Computed values

* FeRb3S3 (space group P21/c, No. 14): r²SCAN+rVV10 shifted to the HSE06 gap refractive index n (λ → ∞) 1.99, high-frequency relative permittivity 3.94, real part of the complex refractive index at 589 nm 2.11, zero-frequency electronic birefringence Δn(0) 0.085, double refraction for 589 nm light 0.124, constringence 8.3
* Li3NdTb2Se6 (space group C2/m): r²SCAN shifted to the HSE06 gap refractive index n (λ → ∞) 2.48, high-frequency relative permittivity 6.16, real part of the complex refractive index at 589 nm 2.67, zero-frequency electronic birefringence Δn(0) 0.111, double refraction for 589 nm light 0.150, energy at which direct absorption first reaches 1 per micrometre 3.31 eV
* CsCaAs (space group P4/nmm): r²SCAN+rVV10 shifted to the HSE06 gap refractive index n (λ → ∞) 2.38, high-frequency relative permittivity 5.65, real part of the complex refractive index at 589 nm 2.66, zero-frequency electronic birefringence Δn(0) 0.018, double refraction for 589 nm light 0.031, energy at which direct absorption first reaches 1 per micrometre 2.55 eV
* TiYCe2N5 (space group Cmc21, No. 36): r²SCAN shifted to the HSE06 gap refractive index n (λ → ∞) 2.96, high-frequency relative permittivity 8.73, real part of the complex refractive index at 589 nm 3.41, zero-frequency electronic birefringence Δn(0) 0.088, double refraction for 589 nm light 0.128, energy at which direct absorption first reaches 1 per micrometre 2.40 eV
* InBa5Se6 (space group C2/m, No. 12): r²SCAN+rVV10 shifted to the HSE06 gap refractive index n (λ → ∞) 2.76, high-frequency relative permittivity 7.63, real part of the complex refractive index at 589 nm 2.56, zero-frequency electronic birefringence Δn(0) 0.461, double refraction for 589 nm light 0.180, energy at which direct absorption first reaches 1 per micrometre 0.64 eV
* Nb3Y11O24 (space group P1, No. 1): r²SCAN shifted to the HSE06 gap refractive index n (λ → ∞) 2.01, high-frequency relative permittivity 4.05, real part of the complex refractive index at 589 nm 2.05, zero-frequency electronic birefringence Δn(0) 0.053, double refraction for 589 nm light 0.058, constringence 35
* MnMgTl2F6 (space group Fm-3m, No. 225): r²SCAN+U shifted to the HSE06 gap refractive index n (λ → ∞) 1.76, high-frequency relative permittivity 3.10, real part of the complex refractive index at 589 nm 1.79, constringence 37, energy at which direct absorption first reaches 1 per micrometre 5.58 eV, computed blueshift of the absorption onset from the bandgap 0.76 eV
* ScH2Br (space group R-3m): r²SCAN+rVV10 shifted to the HSE06 gap refractive index n (λ → ∞) 2.78, high-frequency relative permittivity 7.71, real part of the complex refractive index at 589 nm 2.41, zero-frequency electronic birefringence Δn(0) 0.590, double refraction for 589 nm light 0.118, energy at which direct absorption first reaches 1 per micrometre 1.10 eV
* VCaBaF7 (space group P21/c, No. 14): r²SCAN+U shifted to the HSE06 gap refractive index n (λ → ∞) 1.52, high-frequency relative permittivity 2.31, real part of the complex refractive index at 589 nm 1.53, zero-frequency electronic birefringence Δn(0) 0.016, double refraction for 589 nm light 0.016, constringence 82
* AuLiBr2 (space group R-3m, No. 166): r²SCAN+rVV10 shifted to the HSE06 gap refractive index n (λ → ∞) 2.01, high-frequency relative permittivity 4.05, real part of the complex refractive index at 589 nm 2.07, zero-frequency electronic birefringence Δn(0) 0.316, double refraction for 589 nm light 0.341, constringence 23
* Na5Y4Si4O16F (space group I-4): r²SCAN shifted to the HSE06 gap refractive index n (λ → ∞) 1.69, high-frequency relative permittivity 2.87, real part of the complex refractive index at 589 nm 1.71, zero-frequency electronic birefringence Δn(0) 0.007, double refraction for 589 nm light 0.007, constringence 62
* NpMgNaBr6 (space group P-31c, No. 163): r²SCAN+rVV10 shifted to the HSE06 gap refractive index n (λ → ∞) 1.78, high-frequency relative permittivity 3.18, real part of the complex refractive index at 589 nm 1.81, zero-frequency electronic birefringence Δn(0) 0.045, double refraction for 589 nm light 0.051, constringence 36
* HfMgNa2Te4 (space group P2/m, No. 10): r²SCAN shifted to the HSE06 gap + SOC refractive index n (λ → ∞) 3.03, high-frequency relative permittivity 9.16, real part of the complex refractive index at 589 nm 3.67, zero-frequency electronic birefringence Δn(0) 0.688, double refraction for 589 nm light 0.940, energy at which direct absorption first reaches 1 per micrometre 0.65 eV
* Fr4VS4 (space group P42/nmc): r²SCAN+rVV10 shifted to the HSE06 gap refractive index n (λ → ∞) 1.99, high-frequency relative permittivity 3.94, real part of the complex refractive index at 589 nm 1.95, zero-frequency electronic birefringence Δn(0) 0.017, double refraction for 589 nm light 0.171, energy at which direct absorption first reaches 1 per micrometre 2.01 eV
* NiPbTl2F6 (space group Pmmn, No. 59): r²SCAN+U shifted to the HSE06 gap refractive index n (λ → ∞) 1.84, high-frequency relative permittivity 3.38, real part of the complex refractive index at 589 nm 1.88, zero-frequency electronic birefringence Δn(0) 0.003, double refraction for 589 nm light 0.002, constringence 29
* Sr2VO4 (space group Pna21): r²SCAN+U shifted to the HSE06 gap refractive index n (λ → ∞) 1.91, high-frequency relative permittivity 3.63, real part of the complex refractive index at 589 nm 1.95, zero-frequency electronic birefringence Δn(0) 0.008, double refraction for 589 nm light 0.011, energy at which direct absorption first reaches 1 per micrometre 2.94 eV [expt.: Sr2VO4 (tetragonal K2NiF4-type, I4/mmm): electronic permittivity 5.93 (ceramic, 13 K, infrared reflectivity)]
* Li4HI5 (space group Cm, No. 8): r²SCAN+rVV10 shifted to the HSE06 gap refractive index n (λ → ∞) 1.82, high-frequency relative permittivity 3.31, real part of the complex refractive index at 589 nm 1.86, zero-frequency electronic birefringence Δn(0) 0.075, double refraction for 589 nm light 0.092, constringence 25
* Rb2PdCl4 (space group P4/mmm): r²SCAN+rVV10 shifted to the HSE06 gap refractive index n (λ → ∞) 1.70, high-frequency relative permittivity 2.88, real part of the complex refractive index at 589 nm 1.73, zero-frequency electronic birefringence Δn(0) 0.178, double refraction for 589 nm light 0.205, constringence 27 [expt.: refractive index 1.712 (middle principal value)]
* AgS2O6F2 (space group P21/c): r²SCAN shifted to the HSE06 gap refractive index n (λ → ∞) 1.77, high-frequency relative permittivity 3.12, real part of the complex refractive index at 589 nm 1.99, zero-frequency electronic birefringence Δn(0) 0.156, double refraction for 589 nm light 0.287, energy at which direct absorption first reaches 1 per micrometre 2.33 eV
* Ga2Ca3Si3O12 garnet: r²SCAN shifted to the HSE06 gap refractive index n (λ → ∞) 1.75, high-frequency relative permittivity 3.05, real part of the complex refractive index at 589 nm 1.76, constringence 69, energy at which direct absorption first reaches 1 per micrometre 7.04 eV, computed blueshift of the absorption onset from the bandgap 0.60 eV [expt.: refractive index 1.771 (at 589 nm)]
* MnPb2O2Cl2 (space group C2/m, No. 12): r²SCAN+U+rVV10 shifted to the HSE06 gap refractive index n (λ → ∞) 2.14, high-frequency relative permittivity 4.59, real part of the complex refractive index at 589 nm 2.22, zero-frequency electronic birefringence Δn(0) 0.053, double refraction for 589 nm light 0.060, constringence 18
* Ba2PO3N (space group Pnma, No. 62): r²SCAN shifted to the HSE06 gap refractive index n (λ → ∞) 1.88, high-frequency relative permittivity 3.54, real part of the complex refractive index at 589 nm 1.91, zero-frequency electronic birefringence Δn(0) 0.015, double refraction for 589 nm light 0.016, constringence 42
* MgNiMnO9P2 (space group Pnma, No. 62): r²SCAN+U shifted to the HSE06 gap refractive index n (λ → ∞) 1.89, high-frequency relative permittivity 3.56, real part of the complex refractive index at 589 nm 1.95, zero-frequency electronic birefringence Δn(0) 0.041, double refraction for 589 nm light 0.039, energy at which direct absorption first reaches 1 per micrometre 3.12 eV
* PdAg3Cl7 (space group Cm, No. 8): r²SCAN+rVV10 shifted to the HSE06 gap refractive index n (λ → ∞) 2.64, high-frequency relative permittivity 6.96, real part of the complex refractive index at 589 nm 2.44, zero-frequency electronic birefringence Δn(0) 0.159, double refraction for 589 nm light 0.084, energy at which direct absorption first reaches 1 per micrometre 1.26 eV